Pt2 Sc1 Y1 [No. 11], Ag substitutional on Pt (AgPt) (10-fold site), 1 in every 16 substituted by GGA-PBEsol → ΔE$_{sub}$ 1.8 eV
Ag2 Ge1 Hg1 S1 Te3 [No. 8] by r²SCAN + spin-orbit coupling (remark: The undoped crystal's own electrons and holes change the coefficient by 10 μV/K or more up to 10¹⁹ per cm³ at 600 K and up to 10²⁰ at 900 K, and the second set's often at heavier doping and lower temperature too. Those values, of which some even have their sign reversed, hang on the gap, and on giving electrons and holes the same relaxation time. r2SCAN usually makes a gap too narrow. HSE06 gives these bands a gap of 0.62 eV) → undoped Seebeck coefficient at 300 K -172 μV K⁻¹, undoped Seebeck coefficient at 600 K -157 μV K⁻¹, undoped Seebeck coefficient at 900 K -138 μV K⁻¹
Bi1 Cs1 I8 Mn2 [No. 148] by r²SCAN+U+rVV10 → absolute value of the spin moment μ$_{S}$ at the Mn site (SOC included) 4.46 Bohr magnetons
Cr2 Ni1 O4 [No. 46] by r²SCAN+U → compression modulus 192 GPa [measured: Cr2 Ni1 O4 (I41/amd): bulk modulus = 183 GPa (powder, 300 K, synchrotron XRD in helium-loaded diamond-anvil cell)]
As1 Dy1 Se1 [No. 62] by r²SCAN → average second-order on-site IFC of Dy atoms 124 N/m, average second-order on-site IFC of As atoms 100 N/m, average second-order on-site IFC of Se atoms 117 N/m
Al1 Fe2 Sb1 [No. 164] by r²SCAN+rVV10 → ρ$_{calc}$ 6.39 g/cm3
LiPdH2F8 [P-1] by r²SCAN+rVV10 → abs(C$_{Q}$) for H 0.252 MHz, highest-frequency H NQR line 0.190 MHz
Ir1 Pt1 Sc2 [No. 225] by r²SCAN → lightness (L*) 75, color coordinate a* 9, b* (CIELAB color) 31, C*$_{ab}$ 32